First-principles data

the junction between AgNbO3 and K0.5Na0.5SbO3, pseudomorphic on K0.5Na0.5SbO3(001) was studied in a dielectric-dependent hybrid+SOC, where its valence band lineup (AgNbO3 measured from K0.5Na0.5SbO3) equals 1.461 eV, its theoretical energy gap of AgNbO3 equals 2.161 eV and its theoretical energy gap of K0.5Na0.5SbO3 equals 2.577 eV.
Within HSE06+SOC, mobile holes (h⁺) in trigonal SiC (space group P3m1) is found to have a 300 K Seebeck coefficient when doped to 1e+18 carriers per cubic centimeter of 591 μV/K, a 300 K Seebeck coefficient when doped to 1e+19 carriers per cubic centimeter of 394 μV/K, a 300 K Seebeck coefficient when doped to 1e+20 carriers per cubic centimeter of 205 μV/K and a 300 K Seebeck coefficient when doped to 1e+21 carriers per cubic centimeter of 63 μV/K.
Within r2SCAN+rVV10, amorphous Al51Si27Hf11Ta11 oxide (remark: a learned potential made the glass) is found to have a ρ of 4.302 g cm⁻³, a Young's modulus E of 109.681 GPa, an average number of nearest neighbors per cation of 4.632, a mean nearest-neighbour bond distance of 1.822 Å and a ΔE_form of -3.146 eV/atom.
Within r²SCAN, cubic Ir3La4 (space group I-43d) is found to have an absorptive part of the interband relative permittivity at 3 eV of 18 and an absorptive part of the interband relative permittivity at 5 eV of 9.3.
orthorhombic Zn3MgO4 (space group Cmmm) (uniaxially strained by -2.4% along [100]) was studied in rigid-ion Morse (force field), where its ΔE vs. the undeformed cell equals 4.910 meV atom⁻¹ and its stress along the uniaxial loading direction (positive for tension) equals -7.278 GPa.
Within HISS, the (101) surface of tetragonal InAu4Sc5 (space group P4/mmm) (13.2 Å thick film) is found to have a N(E) within ~0.2 eV of EF of 0.337 states/eV per atom.
Within r²SCAN, orthorhombic ZnCdMg2Te3Se (space group Pmm2) is found to have a V/N of 30.9 Å³ per atom.
HoS2 (space group P4/nmm) was studied in r²SCAN, where its V/N equals 19.4 Å³ per atom.
Within r2SCAN+rVV10, Sr2Si(100) grown on CdTe(110) is found to have a separation work of 1.18 J/m², a minimum distance across the interface d_min of 2.51 Å and an interfacial dipole of -1.90 eV.
Within r²SCAN, the (10-10) surface of trigonal Nb2TiO6 (space group P321) is found to have a surface energy of 1.10 J/m².
The 193Ir Mössbauer resonance in tetragonal Sn2IrRhSr (space group P4/nmm) was studied in r²SCAN, where its Ir isomer shift relative to Ir metal equals -0.77 mm/s.
orthorhombic InCo2Pr (space group Pmma) was studied in r²SCAN, where its Pr 5d PDOS at EF (states/eV/Pr atom) equals 0.58, its Co 3d PDOS at EF (states/eV/Co atom) equals 0.46, its In 5s PDOS at EF (states/eV/In atom) equals 0.036 and its In 5p PDOS at EF (states/eV/In atom) equals 0.35.
Within GGA-PBEsol, Sc4NS3 (space group Cmmm) is found to have a min. optical phonon freq. at Γ (imag. as negative) of 151.3 1/cm, an EPC constant λ of 0.325 and an electronic MFP λe (T = 300 K) of 6.627 nm.
MnBr2·2H2O (space group C2/m) was studied in r2SCAN+U+rVV10, where its Curie-Weiss temperature θCW equals -15 K.
K4Cd2SnGe (space group Amm2) was studied in r²SCAN, where its minimum cadmium–germanium bond distance d_min equals 2.61 Å, its minimum cadmium–tin bond distance d_min equals 2.77 Å, its K–K nearest-neighbor distance equals 3.62 Å and its minimum potassium–germanium bond distance d_min equals 3.65 Å.
A chemically disordered alloy of Ni3Si0.75Fe0.25 (space group Pm-3m) was studied in r²SCAN, where its alloy mixing energy E_mix equals 19.6 meV atom⁻¹, its regular-solution interaction parameter equals 0.419 eV per shared site, its net spin magnetic moment per atom equals 0.41 μB per atom, its mass density equals 8.33 g cm⁻³ and its V/V_Vegard − 1 equals 0.1 %.
Within r²SCAN, monoclinic Mn2Hf2Si2C (space group C2/m) is found to have an avg. Bader vol. (Hf) of 13.2 Å³, an avg. Bader vol. (Mn) of 11.5 Å³, an avg. Bader vol. (Si) of 17.4 Å³ and an avg. Bader vol. (C) of 11.9 Å³.
Within r2SCAN+rVV10, C26H20CoN10S2 (space group C2/m) is found to have a F_vib(50 K) of 199 meV atom⁻¹, a F_vib(100 K) of 198 meV atom⁻¹, a F_vib(200 K) of 192 meV atom⁻¹, a F_vib(298 K) of 183 meV atom⁻¹, a F_vib(600 K) of 136 meV atom⁻¹ and a F_vib(1000 K) of 35 meV atom⁻¹.
monoclinic ThSc8Nd7O24 (space group Pm) was studied in r²SCAN (remark: 4f moments left out; the magnetic order is undecided), where its net spin moment equals 0.02 μB per atom.
Y2C electride was studied in BEEF-vdW, where its cell parameter a equals 3.614 Å and its unit-cell parameter c equals 18.357 Å. Experimentally, it has a = 3.616, c = 17.965 Å.
Within r2SCAN+rVV10, triclinic Rb2Sb2Se3S (space group P1) is found to have an enthalpy of formation of -0.81 eV/atom.
Within r²SCAN, NASICON-type CdZr4P6O24 (at 300 kelvin) is found to have a median heat-carrier speed of 2.6 km s⁻¹ and a κ-weighted median phonon relaxation time of 2.6 ps.
orthorhombic Sn2Ca5 (space group Ibam) was studied in r²SCAN, where its theoretical band gap including spin-orbit coupling equals 0.00 eV.
monoclinic Ca5Ge2N6 (space group C2/c) was studied in r2SCAN shifted to the HSE06 gap, where its refractive index at 589 nm at 3° to the c axis equals 2.29, its refractive index n along [010] at λ = 589 nm equals 2.31 and its principal refractive index at 589 nm (axis close to the bc-plane normal) equals 2.34.
monoclinic SnMnI4 (space group P2/c) was studied in HSE, where its theoretical band gap Eg equals 2.89 eV.
Within HSE, the Hf 4f7/2 XPS peak of tetragonal AlPd2Hf2Sb (space group I-42d) is found to have an EB measured from E_VBM of 14.98 eV.
Within r2SCAN+rVV10 with HSE06 band edges, TiSe(10-10)/TiO2(101) (I41/amd) (remark: this method failed a lab check: a barrier's change between two metals on one substrate) is found to have a Schottky barrier height for electrons of 0.08 eV and a Schottky barrier height for holes of 3.52 eV.
hexagonal MoCrS4 (space group P-6m2) was studied in r2SCAN+rVV10, where its principal component of the electric field gradient at the chromium site equals -5.18 ×10²¹ V/m², its (Vxx − Vyy)/Vzz at the Cr site equals 0.75, its size of the Cr NMR quadrupolar coupling CQ equals 18.8 MHz, its highest pure quadrupole resonance frequency of chromium equals 10.2 MHz, its principal component of the electric field gradient at the molybdenum site equals -7.46 ×10²¹ V/m² and its (Vxx − Vyy)/Vzz at the Mo site equals 0.04.
Within r²SCAN, trigonal ReAcCaO6 (space group P312) is found to have an energy above the ground-state hull of 50 meV atom⁻¹, a cohesive energy (E_coh) of 6.07 eV/atom, a mass density of 6.63 g cm⁻³ and an E_form (SOC) of -2.701 eV/atom.
A nanosheet of monoclinic CoAsO4 (space group C2/m) (2-layer-thick film) was studied in PET-OMAD-S+D3(BJ) (machine-learned potential), where its cleavage energy Ecl equals 0.46 J/m².
Within HSE, monoclinic TlFrO (space group C2/m) is found to have a theoretical band gap Eg of 1.92 eV.
In3AlO6 (space group R-3) was studied in r²SCAN, where its slope of Eg(T) at room temperature from lattice expansion alone equals -0.15 meV/K, its thermal-expansion term of the zero-point band-gap renormalisation equals -54 meV and its band gap shift at room temperature due to zero-point and thermal lattice expansion equals -78 meV.